{"formula": "1T-NbS₂", "xc": "GFN1-xTB (tight binding)", "mean atomic volume [A^3/atom]": 15.3}
{"formula": "TiNbC₂", "sg": "P-6m2", "xc": "HISS", "mean atomic volume [A^3/atom]": 12.3}
{"formula": "wurtzite BeO", "sg": "P6₃mc", "case": "+1% [1-100] uniaxial strain", "xc": "PBEsol", "mean atomic volume [A^3/atom]": 6.9, "observed": "unstrained BeO (P63mc): volume = 6.90 Å³/atom (diffraction)"}
{"formula": "CoAl₇", "sg": "Fm-3m", "xc": "SevenNet-0 (machine-learned potential)", "mean atomic volume [A^3/atom]": 14.9}
{"formula": "TiF", "sg": "R-3m", "case": "-2% equibiaxial strain in (0001)", "xc": "HSE06+D3(BJ)", "mean atomic volume [A^3/atom]": 12.1}
{"formula": "ZrPdSi3", "sg": "P2/m", "xc": "r²SCAN", "mean atomic volume [A^3/atom]": 16.5}
{"formula": "Sc4Pt2In", "sg": "P63/mmc", "xc": "r²SCAN", "mean atomic volume [A^3/atom]": 20.2}
{"formula": "Y₂BiO₂", "sg": "I4/mmm", "xc": "LDA", "mean atomic volume [A^3/atom]": 18.9}
{"formula": "strontium hexaferrite (SrFe₁₂O₁₉)", "xc": "r²SCAN", "mean atomic volume [A^3/atom]": 10.7, "observed": "volume = 10.81 Å³/atom (293 K, diffraction)"}
{"formula": "ScPo", "sg": "P63/mmc", "xc": "r²SCAN", "mean atomic volume [A^3/atom]": 28.1}
{"formula": "CsMnTiS₃", "sg": "P-1", "xc": "r²SCAN", "mean atomic volume [A^3/atom]": 24.1}
{"formula": "RbMg₄Sb₃", "sg": "P4/mmm", "xc": "MS2", "mean atomic volume [A^3/atom]": 31.2}
{"formula": "ordered Si₀.₅Sn₀.₅", "sg": "P-6m2", "case": "+1.6% equibiaxial strain in (0001)", "xc": "HSE06", "mean atomic volume [A^3/atom]": 27.7}
{"formula": "CaPd₂Bi", "sg": "Pmmn", "xc": "r²SCAN", "mean atomic volume [A^3/atom]": 21.6}
{"formula": "Cs₂WO₂S₂", "sg": "C2/c", "case": "-2.25% equibiaxial strain in (001)", "xc": "PBEsol", "mean atomic volume [A^3/atom]": 27.6}
{"formula": "Hf₅RhSb₂", "sg": "I4/mcm", "xc": "r²SCAN", "mean atomic volume [A^3/atom]": 20.8}